1. NbWAl6 (P4/mmm): DFT (r2SCAN) mean interband ε2 from 800 to 2500 nm 14
2. hexagonal Ag2K2SeTe (P-6m2): DFT (r2SCAN) volume 29.5 Å³ per atom
3. rhombohedral molybdenum disulfide: r2SCAN+rVV10 nearest neighbours (Mo–S) 2.40 Å
4. monoclinic Rb2KCmF6 (P2_1/c): DFT (r2SCAN) energy above hull 33 meV/atom, cohesive energy 4.58 eV/atom, density 4.59 g/cm³, net moment 7 μB per formula unit, formation energy with spin-orbit coupling -3.435 eV/atom
5. tetragonal FeMo8 (I4/mmm): DFT (r2SCAN) states at the Fermi level 0.51 per eV per atom
6. (110) tetragonal AlFe3V2 surface (P4/mmm), 8.0 Å film: DFT (r2SCAN) (remark: doubtful) net magnetic moment 0.49 μB per atom
7. rhombohedral RhSc3S6 (R-3): DFT (r2SCAN) elastic constant (C15) -1.8 GPa
8. orthorhombic AgPdY (Cmcm): DFT (r2SCAN) mean Bader charge (Y) 1.72 e, mean Bader charge (Pd) -1.26 e, mean Bader charge (Ag) -0.46 e
9. monoclinic Pd2LaBa (P2_1/m): DFT (r2SCAN) bulk modulus 45 GPa
10. alpha-magnesium hydride: DFT (PBEsol) volume 10.0 Å³ per atom [experiment: volume = 10.27 Å³/atom (diffraction)]
11. trigonal YBaKBr6 (P-31c): hybrid DFT (HSE06) calculated least direct gap 5.60 eV, calculated band gap with spin-orbit coupling 5.42 eV
12. monoclinic Al3Tm2Si2 (C2/m): DFT (r2SCAN) elastic constant (C11) 204 GPa, elastic constant (C12) 55.4 GPa, elastic constant (C13) 32.6 GPa, elastic constant (C22) 180 GPa, elastic constant (C23) 69.1 GPa, elastic constant (C33) 179 GPa